Crystal & Space group & System & observed & Functional & Remark & Cell volume per atom [Å^3/atom] \\
\hline
Hg$_{2}$CdSeS$_{2}$ & Cmc2$_{1}$, #36 & - & - & r²SCAN & - & 26.9 \\
Rh$_{2}$ZnSi & P4/mmm, #123 & - & - & HSE & - & 13.0 \\
BaNiPdP$_{4}$ & I$\bar{4}$m2, #119 & -0.5% [100] uniaxial strain & - & r²SCAN+rVV10 & - & 18.5 \\
YGaCO & R$\bar{3}$m, #166 & -3% [1$\bar{1}$00] uniaxial strain & - & CHGNet 0.3.0 (machine-learned potential) & - & 13.9 \\
KSrCO$_{3}$F & P$\bar{6}$m2, #187 & - & volume = 16.07 Å³/atom (293 K, diffraction) & r²SCAN & - & 16.1 \\
Ba$_{2}$OI$_{2}$ & Ibam, #72 & - & - & r²SCAN & - & 36.5 \\
ScTiRh4Ge4 & Cmmm & - & - & PET-OMAD-S (machine-learned potential) & - & 15.9 \\
Y5Co2Te2 & Cmcm & - & - & r²SCAN+rVV10 & - & 24.9 \\
PbPtO₄ & No. 12 & - & - & r²SCAN+rVV10 & - & 12.4 \\
Mn$_{4}$B$_{6}$PoO$_{12}$ & I$\bar{4}$3m, #217 & - & - & r²SCAN+U & - & 10.9 \\
Fe4Al3 & I4/mmm & - & - & r²SCAN & - & 12.7 \\
La$_{4}$Ni$_{3}$O$_{10}$ (La4310) & I4/mmm, #139 & - & La4Ni3O10 (Cmce): volume = 12.16 Å³/atom (diffraction) & r²SCAN & - & 12.1 \\
Nb$_{2}$O$_{3}$ (niobium(III) oxide) & R$\bar{3}$, #148 & - & - & r²SCAN & - & 13.7 \\
Ta$_{2}$Au & I4/mcm, #140 & - & - & r²SCAN & - & 18.1 \\
ScZrTi2As2 & I4mm & - & - & GGA-PBEsol & - & 17.2 \\
Cs$_{2}$MnCl$_{6}$ & Fm$\bar{3}$m, #225 & - & - & HSE & - & 31.7 \\
Ba2TlNbO6 & R-3 & -0.8% uniaxial strain along [0001] & - & GGA-PBEsol & - & 14.7 \\
Sn2Pb2SSeTe2 & R-3m & 4 + 4 superlattice & - & PET-MAD-S 1.6 (machine-learned potential) & - & 30.4 \\
RhI$_{2}$Cl & C2/m, #12 & - & - & r²SCAN+rVV10 & - & 29.6 \\
Ni$_{2}$AgCuSn$_{4}$ & P$\bar{3}$m1, #164 & - & - & r²SCAN & - & 18.7 \\
Cs$_{2}$Cu$_{2}$ZrTe$_{4}$ & C222, #21 & - & - & r²SCAN+rVV10 & - & 33.1 \\
AuIn$_{2}$PuO$_{8}$ & C2/m, #12 & - & - & r²SCAN+U & - & 13.4 \\
Ru2PdAl2 & Fmm2 & - & - & r²SCAN & - & 13.7 \\
Rb$_{2}$Li$_{2}$PaSe$_{4}$ & C2/m, #12 & - & - & r²SCAN+rVV10 & - & 27.6 \\
Fe3Ni4Rh & Pmma & - & - & r²SCAN & - & 11.5 \\
RbAg2AsS4 & I222 & - & - & r²SCAN+rVV10 & - & 24.0 \\
PtSi$_{2}$ & Fm$\bar{3}$m, #225 & - & - & HSE & - & 15.8 \\
Sc$_{5}$O$_{7}$ & C2/m, #12 & - & - & r²SCAN & - & 10.9 \\
Ti$_{3}$Mo$_{5}$ & P4/mmm, #123 & - & - & PET-OMat-S (machine-learned potential) & - & 15.8 \\
La4Ni6Pt2SiGe7 & I-42m & - & - & HSE & - & 17.3 \\
TiCrIrZn & F$\bar{4}$3m, #216 & parallel spins & - & OFR2 & - & 13.9 \\
Cu$_{5}$In & C2/m, #12 & -3% (001) biaxial strain & - & DFT-LDA & doubtful: it relaxed to a cell whose proportions differ from the given one's by over 8% & 12.0 \\